DFT results

ZnNb2Se4 in C2/m / r²SCAN / volume: 20.2 Å3/atom
Ga6Cr4Se15 in Cm / r²SCAN / volume: 23.6 Å3/atom
CsCeAgSe3 in P21/m / r2SCAN+rVV10 / volume: 31.6 Å3/atom
Hf1 Sn2 in #139 / PBEsol / volume: 22.1 Å3/atom
Cs1 In1 K2 O3 in #12 / r²SCAN / volume: 21.8 Å3/atom
PrBr3 (praseodymium tribromide) in #176 / r2SCAN+rVV10 / volume: 30.3 Å3/atom; vs experimental value: volume = 29.59 Å³/atom (diffraction)
Y2Ni4AsP3 in P-4m2 / r²SCAN / volume: 14.6 Å3/atom
Cu3 O4 Sn1 in #12 / r2SCAN+U+rVV10 / volume: 12.4 Å3/atom
Sr8Ti7SiO24 in Pm-3m / r²SCAN / volume: 11.7 Å3/atom
Al1 Ge5 Pa2 in #123 / r²SCAN / volume: 19.3 Å3/atom
Au1 Fr1 S1 in #63 / r²SCAN / volume: 35.8 Å3/atom
PbTi2HfO6 in Fm-3m, at 8 GPa / rMS-RPBEl / volume: 11.5 Å3/atom
Ga2Al2NP3 in Cm, -1% biaxial strain in the (100) plane / GFN1-xTB (tight binding) / volume: 19.2 Å3/atom
Ag1 Au1 Ge1 O2 in #15 / PBEsol / volume: 15.4 Å3/atom
Mo3 Ti3 V2 in #71 / r²SCAN / volume: 15.3 Å3/atom
CsBrF6 in R-3m / r2SCAN+D4 / volume: 18.4 Å3/atom; vs experimental value: CsBrF6 (R-3): volume = 17.48 Å³/atom (diffraction)